PET-OMAD-S (machine-learned potential) run on alpha-hafnium, at 4.5 GPa finished: K0 = 111 GPa; vs experiment: Hf (P63/mmc) at ambient pressure: bulk modulus = 109 GPa
r²SCAN run on Cu1 Hf5 Re4 (P4/nmm) finished: K0 = 199 GPa